DFT results

Crystal & Case & expt. & Theory & Volume [Å³ per atom] \\
\hline
antiperovskite La$_3$InN & - & volume 26.96 Å³/atom (diffraction) & r2SCAN & 27 \\
InP & ε$_{biax}$ = +2% in the (110) plane & unstrained InP (F-43m): volume 25.27 Å³/atom (diffraction) & GFN1-xTB (tight binding) & 27 \\